Computed values

formula; symmetry; system; functional; remark; result; observed
lanthanum bismuth antimonide (La5BiSb4); Immm, #71; 121Sb Mössbauer effect; r²SCAN+rVV10; -; mean isomer shift δ with respect to InSb 1.06 mm/s; -
PtSi(100) (Pnma) with a V8N(100) (P4_2/mnm) overlayer; -; -; r²SCAN+rVV10; -; "interface separation energy 4.78 J m-2; shortest interatomic distance across the interface 2.39 Å"; -
C2H3F2NO; P2_1/c, #14; -; r²SCAN+rVV10; -; "pressure coefficient of the band gap dE_g/dP -27.4 meV/GPa; calculated ∂Eg/∂(ln V) 0.48 eV; calculated volume deformation potential of the minimum direct band gap 0.10 eV; modulus of hydrostatic compression 17.7 GPa"; -
ruthenium oxide (RuO3); R-3c, #167; -; r²SCAN+rVV10; the magnetic order is undecided; magnetic moment 0.00 μB per atom; -
Hf-Ag-Zn compound HfAgZn11; C2/m, #12; -; r²SCAN; -; "5d-projected local density of states at the Fermi level per eV per hafnium atom 0.86; 4d-projected local density of states at the Fermi level per eV per silver atom 0.030; 3d-projected local density of states at the Fermi level per eV per zinc atom 0.006"; -
PrNiSi2; Cmcm; (150) surface, no spin; GGA-PBEsol; -; E_surf 1.58 J m-2; -
Ag2CdO4; I41/a; In on Cd's site, in equilibrium with the phases into which the crystal would decompose; r²SCAN with HSE06 band edges; further charges may be stable; defect formation energy ΔHD,q (q = +1, EF = EV) -1.23 eV; -
TiTa3Cr8; R3m; -; r²SCAN; -; "volume-normalized absorption cross section of a small nanosphere in water (400–700 nm) 8.1 μm²/μm³; volume-normalized absorption cross section of a small nanosphere in water (700–1350 nm) 2.3 μm²/μm³"; -
silver copper oxide (Ag2Cu2O3); I4_1/amd, #141; -; PBEsol+DMFT; -; "largest local d moment surviving at long times in the paramagnet 0.827 μ_B; maximum equal-time d-shell moment 0.939 μ_B"; -
alpha-ZnP2; P4_32_12, #96; phosphorus-site vacancy, Wyckoff position 8b at (0.01, 0.02, 0.37); r²SCAN with HSE06 band edges; -; "(1+/0) CTL above the VBM 0.76 eV; donor ionization energy (1+/0) 1.38 eV; acceptor ionization energy (0/1−) 1.37 eV; (0/1−) CTL below the CBM 0.78 eV"; -
V-Ni compound VNi; Cmmm, #65; -; GGA-PBEsol; -; ΔEf -0.14 eV per atom; -
SrCa3Se4; Cmmm; -; r²SCAN+rVV10; -; "elastic stiffness constant C44 27.5 GPa; elastic stiffness constant C55 50.5 GPa; elastic stiffness constant C66 27.6 GPa"; -
ZnSb2O6; P4_2/mnm, #136; zinc-site vacancy; r²SCAN with HSE06 band edges; further charges may be stable; "(1−/2−) CTL above the VBM 1.24 eV; (1−/2−) CTL below the CBM 1.52 eV"; -
Li-Cd-Sn compound Li2CdSn; F-43m, #216; -; LDA; -; calculated band gap 0.00 eV; -
Cu-Ag-Au compound CuAgAu2; I4/mmm, #139; -; r²SCAN; -; calculated Eg^SOC 0.00 eV; -
Ga-I; -; -; r²SCAN; -; average volume of gallium atoms by Bader partitioning 19.2 Å³; -
TiC(100) (Fm-3m)/BaSnO3(100) (Pm-3m) interface, fit 2; -; -; r²SCAN+rVV10 with HSE06 band edges; this method failed a lab check: a barrier's change between two metals on one substrate; "n-type SBH -0.208 eV; p-type SBH 2.79 eV"; -
Hf-Cu-Ga compound HfCuGa2; P4/mmm, #123; -; r²SCAN; -; "modulus of rigidity (G) 73.5 GPa; Young's modulus 185 GPa; Poisson's ratio (μ) 0.26; crystal density 10.1 g cm⁻³; modulus of hydrostatic compression 128 GPa; elastic anisotropy index Aᵁ 0.17"; -
C12H12CdCl2N2O2; P-1, #2; -; r²SCAN+rVV10 with HSE06 band edges; only lower bounds; Fermi-level limit for hole doping measured upward from the top of the valence band 1.93 eV; -
barium praseodymium nickel oxide (BaPr2NiO5); Immm, #71; -; r²SCAN+U and HSE06; -; "ε∞ 4.25; refractive index n 2.06; birefringence Δn 0.047; reflectivity below the band gap 0.120; electronic polarizability volume 16.9 Å³ per formula unit; highest infrared-active longitudinal optical mode frequency 712 cm^-1"; -
3R-MoTe2; -; calculated at 300 K; r²SCAN+rVV10; -; "median group velocity vg of the heat carriers in the direction of maximum thermal conductivity 2.0 km/s; median lifetime of heat-carrying phonons along the direction of highest thermal conductivity 34 ps"; -
yttrium silicide (Y5Si4); P4_12_12, #92; -; r²SCAN; -; magnetic moment 0.11 μB per atom; -
β-CoAl; -; -; r²SCAN; metallic, and in good metals electrons carry most of the heat; "Pugh's ratio B/G 1.29; speed of longitudinal sound waves 7.57 km/s; transverse wave speed cT 4.68 km/s; average sound velocity 5.16 km/s; Debye temperature 683 K; κ_min 1.9 W/mK"; Debye temperature 630 K (calorimetric, adiabatic low-temperature calorimetry)
Ti-W-Fe compound TiWFe4; F-43m, #216; -; r²SCAN; -; "absolute value of the spin moment μS at the Ti site (SOC included) 0.32 μ_B; absolute value of the spin moment μS at the Fe site (SOC included) 2.45 μ_B; spin contribution to the total magnetic moment with SOC 8.90 μB per formula unit"; -